First-principles data

We ran r2SCAN+rVV10 on tin-119 Mössbauer spectra of Cs$_{2}$Tl$_{2}$SnBr$_{6}$ (C2/m) and found that its Sn Mössbauer shift δ (w.r.t. CaSnO$_{3}$ or SnO$_{2}$) is 4.20 mm/s, its ΔE$_{Q}$(Sn) is 0.05 mm/s, its main component V$_{zz}$ of the EFG tensor at Sn is -0.64 ×10²¹ V/m² and its EFG asymmetry parameter η at the Sn site is 0.02.
We ran DFT (r2SCAN) on La$_{5}$Cu$_{2}$Bi (I4/mcm) and found that its mean net atomic charge of La from Bader analysis is 0.95 e, its mean net atomic charge of Cu from Bader analysis is -1.51 e and its mean net atomic charge of Bi from Bader analysis is -1.75 e.
When ordered GaP$_{0.4}$As$_{0.6}$ (I$\bar{4}$m2) is calculated with N12-SX, the calculated minimum vertical band gap is 2.044 eV. Experimentally, GaP0.4As0.6 (alloy, F-43m) has a band gap of 1.91 eV (300 K).
When Fe$_{4}$O$_{5}$ (Cmcm) is calculated with PBE+D3 (remark: D3 may have made this false), the spin moment at the Fe site is 3.41 μ_B and the spin moment at the O site is 0.13 μ_B.
When C$_{Al}$–F$_{O}$ in alpha-Al$_{2}$O$_{3}$ (R$\bar{3}$c) is calculated with DFT (r2SCAN) (remark: C_Al–F_O(-3) has rearranged away from the named sites; C_Al–F_O can rearrange into a lower defect; the host may rearrange around C_Al(-3)), the binding energy E$_{b}$ for C$_{Al}$′′′ + F$_{O}^{×}$ -> (C$_{Al}$-F$_{O}$)′′′ (positive if bound) is 5.18 eV.
When Rh6Pt (C2/m) (+1.6% uniaxial strain along [010], other dimensions held) is calculated with DFT (r2SCAN), the average nearest-neighbor distance ⟨d$_{NN}$⟩ is 2.677 Å, the minimum distance from Rh to its nearest neighbors is 2.663 Å and the distance from Rh to its farthest first-shell neighbor is 2.753 Å.
When ordered Mg$_{0.25}$Hg$_{0.75}$Se (P$\bar{4}$3m) is calculated with r2SCAN+rVV10, the modulus of rigidity (G) is 13.4 GPa, the Young's modulus E is 37.0 GPa, the Poisson ratio is 0.38, the crystallographic density D$_{x}$ is 6.93 g/cc, the B is 52.3 GPa and the universal anisotropy factor A$_{U}$ is 1.4.
When holes in SrAg2SnSe4 (I222) is calculated with r2SCAN with spin–orbit coupling (remark: The undoped crystal's own electrons and holes change the coefficient by 10 μV/K or more up to 10¹⁸ per cm³ at 300 K, up to 10¹⁹ at 600 K and up to 10¹⁹ at 900 K, and the second set's often at heavier doping and lower temperature too. Those values hang on the gap, and on giving electrons and holes the same relaxation time. r2SCAN usually makes a gap too narrow. HSE06 gives these bands a gap of 0.62 eV), the S (600 K, doping 1e+18 cm⁻³) is 52 μV K⁻¹, the S (600 K, doping 1e+19 cm⁻³) is 235 μV K⁻¹ and the S (600 K, doping 1e+20 cm⁻³) is 106 μV K⁻¹.
We ran r2SCAN+rVV10 and r2SCAN on BaCaMgSbP (Cmc2$_{1}$) and found that its averaged LO-phonon energy E$_{LO}$ is 26 meV.
We ran DFT (r2SCAN) on MnRhPdGa (I$\bar{4}$m2) and found that its modulus of rigidity (G) is 71.8 GPa, its Young's modulus E is 190 GPa, its Poisson ratio is 0.32, its crystallographic density D$_{x}$ is 9.85 g/cc, its B is 178 GPa and its universal anisotropy factor A$_{U}$ is 0.92.
When In on Zn's site in β-Zn2P2O7 (C2/m) is calculated with hybrid DFT (HSE06), the transition level ε(-/+) measured from the VBM is 4.70 eV and the transition level ε(-/+) measured down from the CBM is 1.23 eV.
When Cu3MgMn4O12 (Im-3) is calculated with r2SCAN+U, the m(Cu) is -0.62 μ_B, the m(Mn) is 2.56 μ_B and the m(O) is -0.07 μ_B.
When GaWCN (P3m1) is calculated with DFT (PBEsol), the compression modulus is 211 GPa.
We ran r2SCAN+rVV10 with HSE06 band edges on orthorhombic BaSiN$_{2}$(010) grown on orthorhombic AlGaN$_{2}$(100) [wurtzite (11-20)] and found that its VBO (BaSiN$_{2}$ relative to AlGaN$_{2}$) is 2.07 eV and its CBO (BaSiN$_{2}$ relative to AlGaN$_{2}$) is 1.82 eV.
When Ni5CuSb2 (I4/mmm) is calculated with DFT (r2SCAN), the resistivity × MFP, worst axis is 10.4 ×10⁻¹⁶ Ω m² and the transport spin polarisation is 51 %.
When BeO(11$\bar{2}$0) covered by Ag(001) is calculated with r2SCAN+rVV10 with HSE06 band edges, the Schottky barrier height for electrons is 4.79 eV.
We ran hybrid DFT (HSE06) on Hf on In's site next to interstitial F in InGaZnO4 (P2/m) (an ordered alloy) (remark: Hf_In–F_i(+2) can rearrange into a lower defect; Hf_In–F_i can rearrange into a lower defect; shallow levels aren't counted) and found that its most positive stable net charge is 2 e.
When the LaGe$_{5}$ (011) surface (Immm) (terminated by a half layer of La, with Ge beneath) is calculated with DFT (r2SCAN), the E$_{surf}$ is 0.85 J/m^2.
When La5Pd4S (Immm) (spin-orbit: if heavy) is calculated with anisotropic Eliashberg theory in r2SCAN, the r2SCAN superconducting critical temperature from the anisotropic Eliashberg equations with any spin–orbit coupling (SOC) correction applied is 1.5 K.
We ran DFT (r2SCAN) on FePd$_{4}$Ag (Pmmm) (remark: metallic, and in good metals electrons carry most of the heat) and found that its B/G is 3.88, its longitudinal sound velocity is 4.49 km/s, its shear sound velocity is 1.97 km/s, its average sound velocity is 2.22 km/s, its Debye temperature θ$_{D}$ is 268 K and its κ$_{L}$,min is 0.77 W/(m K).
We ran EV93 on C6H18SSi2 (C2/c) and found that its calculated VBM–CBM gap is 5.24 eV.
When Na$_{10}$Be$_{4}$Si$_{4}$O$_{17}$ (P$\bar{4}$3m) is calculated with DFT (r2SCAN), the frequency of the most intense Raman mode is 845 cm^-1, the Raman peak area percent (strongest line) is 43, the scattering efficiency of the strongest Raman line is 20 ×10⁻⁹ per cm per sr, the total Raman scattering efficiency is 48 ×10⁻⁹ per cm per sr and the Tr(ε$_{∞}$)/3 is 2.45.
We ran hybrid DFT (HSE06) on Zr$_{6}$CCl$_{14}$ (Cmce) and found that its calculated smallest valence-to-conduction band separation at the same k-point is 1.94 eV and its calculated electronic band gap E$_{g}$ with SOC included is 1.91 eV.
We ran r2SCAN+rVV10 on In(101) on MgSiN2(100) (β-NaFeO2 structure) (remark: this method failed its lab check) and found that its interfacial cleavage energy is 1.19 J/m^2, its adhesion energy W$_{ad}$ (capped at twice the metal's surface energy) is 1.03 J/m^2 and its θ$_{c}$ is 0 degrees.